Calculated properties

According to r²SCAN, LiTaO₂ in P6₃/mmc has a shear modulus of 118 GPa and a Young's modulus of 290 GPa. At the r²SCAN level, ZnP₂ (zinc diphosphide) in Pna2₁ shows a shear modulus of 47.6 GPa, a Young's modulus of 118 GPa, a Poisson ratio of 0.24, a density of 3.58 g/cm³, a hydrostatic bulk modulus of 77.1 GPa and a universal anisotropy index of 0.22. Experiment gives ZnP2 (P43212) a shear modulus of 39.3 GPa (by ultrasound, on a single crystal) and a bulk modulus of 63.6 GPa (by ultrasound, on a single crystal). Experiment gives ZnP2 (phase not stated) a density of 3.51 g/cm³. At the r²SCAN level, MgZr₂In₅ in Pbam shows a shear modulus of 40.1 GPa, a Young's modulus of 103 GPa, a Poisson ratio of 0.29, a density of 7.42 g/cm³, a hydrostatic bulk modulus of 81.6 GPa and a universal anisotropy index of 0.02. According to r²SCAN, Pt₂AgAu in R3m has a shear modulus of 52.2 GPa, a Young's modulus of 144 GPa, a Poisson ratio of 0.38, a density of 17.8 g/cm³, a hydrostatic bulk modulus of 192 GPa and a universal anisotropy index of 1.3. According to r2SCAN+rVV10, In₂₃C₄₀F₃₇ in P1 has a shear modulus of 35 GPa and a Young's modulus of 89 GPa. According to r²SCAN, Cd3(BO3)2 in Pnnm has a shear modulus of 41.9 GPa, a Young's modulus of 113 GPa, a Poisson ratio of 0.35, a density of 5.83 g/cm³, a hydrostatic bulk modulus of 127 GPa and a universal anisotropy index of 0.46. At the r²SCAN level, CaMg in Pm3̄m shows a shear modulus of 14 GPa and a Young's modulus of 36 GPa. According to r2SCAN+U, NiB₄O₇ in F4̄3m has a shear modulus of 85 GPa and a Young's modulus of 224 GPa. According to r2SCAN+rVV10, Ti₄MoC₄N in R3̄m has a shear modulus of 211 GPa and a Young's modulus of 511 GPa. According to r²SCAN, Co₇Pt₃ in C2/m has a shear modulus of 95 GPa and a Young's modulus of 247 GPa. According to r²SCAN, Rb₂Pb₂Ge₂O₇ in P3̄m1 has a shear modulus of 24.7 GPa, a Young's modulus of 62.0 GPa, a Poisson ratio of 0.25, a density of 5.79 g/cm³, a hydrostatic bulk modulus of 38.9 GPa and a universal anisotropy index of 1.1. According to r2SCAN+rVV10, CuAsSe in Pnma has a shear modulus of 27 GPa and a Young's modulus of 71 GPa.